According to DFT-r2SCAN, Cr2FeP3 (space group No. 62) has an average volume per atom of 13 Å^3/atom.
At the DFT (LDA) level, LiMnAu2 (space group Fm-3m) (spins parallel) shows an average volume per atom of 14 Å^3/atom.
At the MACE-MPA-0+D3(BJ) (machine-learned potential) level, C2I4 (space group P21/c) (at 2 GPa) (remark: doubtful: it relaxed to a cell whose proportions differ from the given one's by over 8%) shows an average volume per atom of 27 Å^3/atom.
According to DFT-PBEsol, Ag12Sn2BiP (space group No. 139) has an average volume per atom of 18 Å^3/atom.
According to r2SCAN+rVV10, AlIrSe4 (space group No. 10) (spin-paired calculation) has an average volume per atom of 21 Å^3/atom.
At the SCAN level, WPd (space group No. 129) shows an average volume per atom of 15 Å^3/atom.
According to DFT-r2SCAN, ordered CaHg1.5Cd0.5O3 (space group No. 12) has an average volume per atom of 17 Å^3/atom.
According to DFT-HSE06, Lu2AsBi (space group No. 166) has an average volume per atom of 26 Å^3/atom.
According to r2SCAN+D3(BJ), GeCl2Br2 (space group C2/c) (at 3 GPa) has an average volume per atom of 26 Å^3/atom.
According to PET-OMat-S (machine-learned potential), Au2Nb3 (space group I4/mmm) (at 3 GPa) has an average volume per atom of 18 Å^3/atom. In experiments on Au2Nb3 (I4/mmm) at ambient pressure, the volume is 17.34 Å³/atom (diffraction).
At the DFT-HSE06 level, Tl2PbI2Cl2 (space group Cm) shows an average volume per atom of 42 Å^3/atom.
According to DFT-PBEsol, ScZrBi (space group No. 129) has an average volume per atom of 24 Å^3/atom.
According to DFT-r2SCAN, Zr8FeRh3 (space group No. 21) has an average volume per atom of 20 Å^3/atom.
According to DFT-r2SCAN, CoGaAl (space group No. 63) has an average volume per atom of 14 Å^3/atom.
According to DFT-PBEsol, ordered CaMg0.5Hg0.5P2 (space group No. 119) has an average volume per atom of 20 Å^3/atom.
At the EAM (force field) level, Fe2Mo (space group P63/mmc) (+1.5% biaxial strain in the (11-20) plane) shows an average volume per atom of 13 Å^3/atom.